DFT results

formula & symmetry & theory & result & experiment \\
\hline
ordered Ta0.5Nb0.5C & #166 & GGA-PBE & unit-cell edge length a 3.169 Å; lattice parameter c 15.53 Å & - \\
ε-zirconium dihydride & - & GGA-PBEsol & unit-cell edge length a 3.516 Å; lattice parameter c 4.332 Å; theoretical density 5.781 g/cm^3; average distance from each atom to its closest neighbor 2.065 Å; d_min(H–first shell) 2.065 Å; distance from hydrogen to the furthest atom in its first coordination sphere 2.166 Å & a = 3.506, c = 4.455 Å (diffraction), density 5.6 g/cm³ (298 K) \\